At the HSE level, AgBa2AsS (space group P6_3/mmc) shows a calculated E_gap of 1.0 eV.
At the r²SCAN level, AlF (space group F-43m) shows a calculated E_gap of 0.3 eV.
At the HSE level, Ag3GeF8 (space group C222) shows a calculated E_gap of 0.0 eV.
At the HSE level, cesium potassium cerium bromide (Cs2KCeBr6) (space group Fm-3m) shows a calculated E_gap of 4.7 eV.
According to r²SCAN, Ca16Si17N34 (space group F-43m) has a calculated E_gap of 0.0 eV.
According to r2SCAN+rVV10, yttrium zinc antimonide (YZn3Sb3) (space group P6_3/mmc) has a calculated E_gap of 0.1 eV.
According to HSE, NbOCl3 (niobium(V) oxychloride) (space group P-42_1m) has a calculated E_gap of 4.1 eV.
According to r2SCAN+rVV10, Ca2RuGe2 (space group C2/m) has a calculated E_gap of 0.0 eV.
According to DD-r2SCANH with spin-orbit coupling, BaSi7P10 (space group P1) has a calculated E_gap of 1.4 eV.
At the HSE level, barium manganese nickel phosphide (BaMnNiP2) (space group I-4m2) shows a calculated E_gap of 0.0 eV.
According to TASK, Be2Ge2PSbAs2 (space group C2) has a calculated E_gap of 0.9 eV.
At the HSE level, alpha-neodymium metaborate (remark: 4f levels left out) shows a calculated E_gap of 7.4 eV.
According to HSE12, lonsdaleite silicon (-1% strain applied along the [0001] axis) has a calculated E_gap of 1.2 eV. Experiment gives unstrained Si (4-layer polytype, P63/mmc) a band gap of 1.2 eV (optical transmission).
At the r2SCAN+D3(BJ) level, MgTe (magnesium telluride) (space group R-3m) (-1% strain applied along the [11-20] axis) shows a calculated E_gap of 2.5 eV. Measurements on unstrained MgTe (phase not stated) find a band gap of 3.49 eV.
According to r²SCAN, the Ta-Pd-Al compound TaPdAl2 (space group P4/mmm) has a calculated E_gap of 0.0 eV.
According to HSE, AuMgCsSeS (space group C2/m) has a calculated E_gap of 3.1 eV.